Experimental results

## Ca5Ni17Ge8 (Amm2, 60 atoms per cell, diffraction)
Experimental results
volume of the conventional unit cell: 912.5 Å³

## Cs3NiF7 (K3SiF7 type, P4/mbm, Z = 2)
Experimental results
volume of the conventional unit cell: 427.3 Å³

## H5C6I (Pbcn, 96 atoms per cell, 213 K, diffraction)
Experimental results
volume of the conventional unit cell: 1302 Å³

## LiCl (Fm-3m, 8 atoms per cell, 298 K)
Experimental results
volume of the conventional unit cell: 135.8 Å³

## BaGaBO3F2 (P63/m, 16 atoms per cell, diffraction)
Experimental results
volume of the conventional unit cell: 200.6 Å³

## BH5C5O4 (P21/c, 60 atoms per cell, 100 K, diffraction)
Experimental results
volume of the conventional unit cell: 591.2 Å³

## NdB6 (Pm-3m, Z = 1, diffraction)
Experimental results
volume of the conventional unit cell: 69.83 Å³

## Rb2TiBr6 (K2PtCl6 type, Fm-3m, Z = 4, X-ray powder diffraction)
Experimental results
volume of the conventional unit cell: 1144 Å³

## Lu2CCl2 (P-3m1, Z = 1)
Experimental results
volume of the conventional unit cell: 101.9 Å³

## Ba5Cr5O14 (P-3m1, Z = 1, 280 K, neutron powder diffraction)
Experimental results
volume of the conventional unit cell: 339.1 Å³

## H4C3NOF3 (P21/c, 48 atoms per cell, 141 K, diffraction)
Experimental results
volume of the conventional unit cell: 506.6 Å³

## Mg3Au (P-3c1, Z = 6, diffraction)
Experimental results
volume of the conventional unit cell: 473.6 Å³

## BeSO4 (tetragonal, I-4, 12 atoms per cell)
Experimental results
volume of the conventional unit cell: 139.1 Å³

## TbRh2Si2 (I4/mmm, Z = 2)
Experimental results
volume of the conventional unit cell: 162.2 Å³

## In2CaS4 (spinel structure, Fd-3m, Z = 8)
Experimental results
volume of the conventional unit cell: 1260 Å³

## LiPd2Si (Heusler L21, Fm-3m, Z = 4, 300 K, powder XRD)
Experimental results
volume of the conventional unit cell: 206 Å³

## DyTiGe (P4/nmm, Z = 2, diffraction)
Experimental results
volume of the conventional unit cell: 123.8 Å³

## LiH (rock-salt, Fm-3m, 8 atoms per cell, 473 K, natural lithium, x-ray diffraction)
Experimental results
volume of the conventional unit cell: 69.73 Å³

## Sn5B2Rh6 (P-62m, 13 atoms per cell, diffraction)
Experimental results
volume of the conventional unit cell: 206.9 Å³

## Na2B2S5 (Pnma, 36 atoms per cell, diffraction)
Experimental results
volume of the conventional unit cell: 772.1 Å³

## VS2 (P-3m1, Z = 1)
Experimental results
volume of the conventional unit cell: 51.63 Å³

## UBe13 (NaZn13 type, Fm-3c, Z = 8)
Experimental results
volume of the conventional unit cell: 1084 Å³

## HfGeTe4 (Cmc21, Z = 4, 290 K, diffraction)
Experimental results
volume of the conventional unit cell: 696.6 Å³

## Al3Er (ordered Cu3Au type, Pm-3m, Z = 1)
Experimental results
volume of the conventional unit cell: 74.83 Å³